Computed values

Sr₂CaAsBr₃ in P4/mmm by PBEsol (remark: doubtful) → static dielectric constant 12
Tl₂Te₂Se in Pnma by r2SCAN, of the electrons alone, at long wavelengths → n 3.674, Δn 0.760
KCd₄P₃ in Cmcm by r2SCAN → average volume per atom 26 Å3/atom [experimental value: KCd4P3 (R-3m): volume 24.20 Å³/atom (200 K, diffraction)]
Lu in P63/mmc, +1% uniaxial strain along [0001] by PBEsol → N(E) within ~0.2 eV of E_F 1.632 states/eV per atom, mean Fermi speed 3.232 10⁵ m/s, orientationally averaged unscreened plasma frequency 4.350 eV, in-plane Drude plasma frequency 3.688 eV, Drude plasma energy ħω_p along the c axis 5.438 eV, ρ_0λ averaged over transport directions 9.372 10⁻¹⁶ Ω m²
chlorargyrite (AgCl), temperature: 300 by self-consistent phonons (a learned potential corrected by r2SCAN+rVV10, on DFT's structure as the potential relaxed it when warm) → SCPH lowest static phonon frequency of the superlattice at 300 K with an interatomic potential corrected to the r2SCAN level 16 cm⁻¹, static ω of the softest cell-doubling phonon (T = 300 K, SCPH, r²SCAN-corrected ML potential) 26 cm⁻¹, static ω(Γ) of the lowest optical branch at T = 300 K (SCPH, ML potential corrected to r2SCAN) 110 cm⁻¹, SCPH static frequency of the lowest Γ-point optical mode (if polar) at 300 K with an r2SCAN-corrected MLIP 110 cm⁻¹, anharmonicity measure σ^A at 300 K (SCPH, structure relaxed with an r2SCAN+rVV10-corrected MLIP) 0.46, vibrational contribution to the free energy at 300 K by SCPH with an interatomic potential corrected to the r2SCAN level -65.2 meV atom⁻¹
TiNbTaAl₅ in P4/mmm by PBEsol → minimum optical phonon frequency ω_min at the Γ point (imaginary modes negative) 130.5 cm⁻¹, basal-plane ρ_e-ph at 300 K 14.42 uOhm cm, c-axis electron-phonon resistivity at 300 K 37.15 uOhm cm, electron-phonon coupling constant λ 0.189, average distance an electron travels between collisions at 300 K 14.11 nm
LaZn in Pm3̄m by PBE → N(E) within ~0.2 eV of E_F 1.047 states/eV per atom, mean Fermi speed 3.972 10⁵ m/s
Mg₂TiIr₅B₂ in P4/mbm by PBEsol → PBEsol orientation-averaged coefficient of linear thermal expansion α at 300 K in the full quasiharmonic approximation 7.7 ×10⁻⁶ K⁻¹, fraction of the positive thermal expansion canceled by negative-Grüneisen modes at 300 K (PBEsol) 0.0 %
Rh₂GeSb in P2₁/c, (100) surface by RPBE → DFT-RPBE adsorption energy E_ads of H -0.07 eV, DFT-RPBE CH₃ adsorption energy 0.89 eV, relative adsorption energy E_ad(H) − E_ad(CH₃) at the RPBE level -0.96 eV
Zr2Te3 in R3m by r2SCAN+D4 → average volume per atom 29 Å3/atom
TlCrF₃ in I4/mcm, gap: HSE06, wavelength: 589, thickness: 500 by r2SCAN+U → calculated Kane energy at the minimum direct band gap 0.00 eV
HfTe₃ in C2/m by r2SCAN, from the optical spectrum → free-carrier plasma frequency ω_p 3.71 eV
B2 ZnY by r2SCAN → average volume per atom 23 Å3/atom [experimental value: volume 22.56 Å³/atom (diffraction)]
LiPO₃ in I4̄2d by DD-r2SCANH → bandgap difference (lowest direct − fundamental, DD-r2SCANH) 0.09 eV
ScBeC in P6̄m2 by r2SCAN → average volume per atom 10 Å3/atom
SiO2 in Cc, at 3 GPa by PET-OMAD-S (machine-learned potential) → average volume per atom 14 Å3/atom [experimental value: SiO2 (Cc) at ambient pressure: volume 14.74 Å³/atom (diffraction)]
YSeH in P6̄m2, +2.4% strain applied along the [112̄0] axis by r2SCAN → E_strained − E_unstrained 4.503 meV atom⁻¹, uniaxial stress (tension positive) 3.612 GPa
Chevrel-phase KMo₆S₈, wavelength: 633, thickness: 10 by r2SCAN, for the best-conducting or the mean polarisation (remark: above a zero of ε1 at 0.68 eV that is too damped to count) → lowest plasmon energy for the most conductive or the average polarisation 20.31 eV
olivine-type LiScSiO₄ by r2SCAN → enthalpy of formation -3.2 eV per atom
Li₂Ac₃Rh₇ in P6₃/mmc, (0001) surface, different surface termination by r2SCAN → E_surf 1.4 J m⁻²
Y₃ScH₄ in P4̄3m by r2SCAN → enthalpy of formation -0.5 eV per atom
PbSiGe2 in P-4m2 by PET-OMAD-S (machine-learned potential) → B_0 54 GPa
Mg₃BiAs in C2/m by PBEsol → calculated band gap 0.2 eV
Li₂Pt₂H₃ in Cmmm by r2SCAN → ρ_ph(300 K) along the most conductive axis 3.05 uOhm cm